Cr2Ti3Nb(PO4)6 (space group P1) was studied in HSE06 hybrid DFT, where its sizes of the largest moments within atomic spheres (Cr) equals 3.25 μB and its sizes of the largest moments within atomic spheres (Ti) equals 0.70 μB.

Within HSE06 hybrid DFT, ZnMn3O7 (space group R-3) is found to have a sizes of the largest moments within atomic spheres (Mn) of 2.62 μB.

Within HSE06 hybrid DFT, Fe$_{10}$OF$_{19}$ (space group Amm2, orthorhombic) is found to have a sizes of the largest moments within atomic spheres (Fe) of 4.01 μB and a sizes of the largest moments within atomic spheres (O) of 0.28 μB.

Fe3(PO4)2·8H2O (space group C2/m) was studied in HSE06 hybrid DFT, where its sizes of the largest moments within atomic spheres (Fe) equals 3.49 μB. As measured, it has an ordered moment of 3.46 μB (vivianite, single crystal, for Fe, 4.2 K, Fe_I site at 0,0,0, neutron diffraction).

KMnP$_3$O$_9$ (space group R3, rhombohedral) was studied in HSE06 hybrid DFT, where its sizes of the largest moments within atomic spheres (Mn) equals 4.29 μB.

Within HSE06 hybrid DFT, PbWF$_5$ (space group C2/c, monoclinic) is found to have a sizes of the largest moments within atomic spheres (W) of 1.47 μB.

Within HSE06 hybrid DFT, Na$_3$NiSn$_3$O$_8$ (space group R$\bar{3}$m, rhombohedral) is found to have a sizes of the largest moments within atomic spheres (Ni) of 1.71 μB.

Within HSE06 hybrid DFT, LiPbWF$_8$ (space group I$\bar{4}$, tetragonal) is found to have a sizes of the largest moments within atomic spheres (W) of 0.50 μB.

RbNiRu2O8 (space group C2/m) was studied in HSE06 hybrid DFT, where its sizes of the largest moments within atomic spheres (Ni) equals 1.63 μB, its sizes of the largest moments within atomic spheres (Ru) equals 0.60 μB and its sizes of the largest moments within atomic spheres (O) equals 0.16 μB.

Within HSE06 hybrid DFT, Ba$_2$CaCo$_2$O$_6$ (space group R$\bar{3}$m, rhombohedral) is found to have a sizes of the largest moments within atomic spheres (Co) of 2.76 μB and a sizes of the largest moments within atomic spheres (O) of 0.29 μB.

Fe(CO3)(O2) (space group P1) was studied in HSE06 hybrid DFT, where its sizes of the largest moments within atomic spheres (Fe) equals 3.95 μB and its sizes of the largest moments within atomic spheres (O) equals 0.41 μB.

Within HSE06 hybrid DFT, Ag$_3$(AsO$_4$)$_2$ (space group P1, triclinic) is found to have a sizes of the largest moments within atomic spheres (Ag) of 0.50 μB and a sizes of the largest moments within atomic spheres (O) of 0.19 μB.

Within HSE06 hybrid DFT, Sr2LuCrO6 (space group C2/m) is found to have a sizes of the largest moments within atomic spheres (Cr) of 0.90 μB.

Within HSE06 hybrid DFT, Rb$_2$UNbO$_6$ (space group Fm$\bar{3}$m, cubic) is found to have a sizes of the largest moments within atomic spheres (U) of 0.90 μB.

Within HSE06 hybrid DFT, NiPd$_2$O$_2$(SeO$_4$) (space group C2/c, monoclinic) is found to have a sizes of the largest moments within atomic spheres (Ni) of 1.67 μB.

Within HSE06 hybrid DFT, BaFeCr2O8 (space group C2/m) is found to have a sizes of the largest moments within atomic spheres (Fe) of 3.52 μB.

Within HSE06 hybrid DFT, ScCrO$_4$ (space group C222$_1$, orthorhombic) is found to have a sizes of the largest moments within atomic spheres (Cr) of 0.78 μB.

BaMnBr$_4$ (space group I4$_1$/amd, tetragonal) was studied in HSE06 hybrid DFT, where its sizes of the largest moments within atomic spheres (Mn) equals 4.42 μB.

Cs2RbVF6 (space group R-3m) was studied in HSE06 hybrid DFT, where its sizes of the largest moments within atomic spheres (V) equals 1.55 μB.

Within HSE06 hybrid DFT, DyMn$_2$O$_5$ (space group Pbam, orthorhombic) (remark: 4f moments left out) is found to have a sizes of the largest moments within atomic spheres (Mn) of 3.27 μB. Experiment gives it an ordered moment of 1.88 μB (orthorhombic Pbam (weakly distorted to Pm), LT commensurate magnetic phase, for Mn, 2 K, single crystal neutron diffraction).

Within HSE06 hybrid DFT, Rb$_3$NaFe$_2$Cl$_8$ (space group C2/m, monoclinic) is found to have a sizes of the largest moments within atomic spheres (Fe) of 3.46 μB.

Within HSE06 hybrid DFT, PbTc$_2$O$_3$F$_6$ (space group P$\bar{3}$m1, trigonal) is found to have a sizes of the largest moments within atomic spheres (Tc) of 0.60 μB.

Within HSE06 hybrid DFT, Fr$_2$AgFeF$_6$ (space group Fm$\bar{3}$m, cubic) is found to have a sizes of the largest moments within atomic spheres (Fe) of 4.12 μB.

Within HSE06 hybrid DFT, Li2Cr3(P2O7)2 (space group P-1) is found to have a sizes of the largest moments within atomic spheres (Cr) of 3.15 μB.

Na2SrMnV2O8 (space group P21/c) was studied in HSE06 hybrid DFT, where its sizes of the largest moments within atomic spheres (Mn) equals 4.19 μB.

Na10Co4O9 (space group P-1) was studied in HSE06 hybrid DFT, where its sizes of the largest moments within atomic spheres (Co) equals 2.41 μB and its sizes of the largest moments within atomic spheres (O) equals 0.19 μB.

CeAg3F8 (space group No. 166) was studied in HSE06 hybrid DFT, where its sizes of the largest moments within atomic spheres (Ag) equals 0.24 μB.

Within HSE06 hybrid DFT, KTlOs$_2$O$_8$ (space group C2/m, monoclinic) is found to have a sizes of the largest moments within atomic spheres (Os) of 0.31 μB and a sizes of the largest moments within atomic spheres (O) of 0.11 μB.

Within HSE06 hybrid DFT, Mn2PdO6 (space group C2/m) is found to have a sizes of the largest moments within atomic spheres (Mn) of 2.71 μB.

CoMo$_2$Sb$_2$O$_{10}$ (space group C2/c, monoclinic) was studied in HSE06 hybrid DFT, where its sizes of the largest moments within atomic spheres (Co) equals 2.62 μB.

Within HSE06 hybrid DFT, PbCuP$_2$O$_7$ (space group P2$_1$/c, monoclinic) is found to have a sizes of the largest moments within atomic spheres (Cu) of 0.79 μB.

Ba2SrTcO6 (space group P21/c) was studied in HSE06 hybrid DFT, where its sizes of the largest moments within atomic spheres (Tc) equals 0.54 μB.